HfSnC2 in P-4m2 by PET-MAD-S 1.6 (machine-learned potential) -> average volume per atom 16.0 Å³ per atom
MgMoN2 in P63/mmc, -2% biaxial strain in the (0001) plane by PET-MAD-S 1.6 (machine-learned potential) -> strain energy Es 16.01 meV per atom, mean in-plane normal stress in the tension-positive convention -13.83 GPa
Sr3O(O2)2 in C2/m by r²SCAN -> ion-clamped dielectric constant (r²SCAN) 3.24
alpha-germanium monotelluride by PBEsol -> length of lattice vector a 4.160 Å, unit-cell edge length c 10.49 Å, density ρ 6.345 g/cm³, avg. NN distance rNN 2.826 Å; vs observed: a = 4.156, c = 10.663 Å (rhombohedral), density 6.19 g/cm³ (rhombohedral)
CsNbI6 in F-43m by scattering in proportion to the density of states in r2SCAN with spin-orbit coupling -> Seebeck coefficient S at 600 K and zero doping for a scattering rate proportional to the density of states 253 μV/K, Seebeck coefficient α with DOS-proportional scattering at an n-type doping level of 10²¹ cm⁻³ and 600 K -97 μV/K, thermopower at 600 K for hole doping of 10²¹ cm⁻³ in the DOS scattering model 72 μV/K
BaSr2Ca4Hg in P4/mmm by r²SCAN -> density ρ 3.16 g/cm³, energy relative to competing phases 36 meV per atom, E_coh per atom 1.94 eV per atom, total DOS at the Fermi energy 1.08 per eV per atom
Hf5Si3N in I4/mcm by r2SCAN+rVV10 -> formation energy from the elements -1.02 eV per atom
RbMnO2 in P21/c by r2SCAN+U+rVV10 -> formation energy from the elements -1.81 eV per atom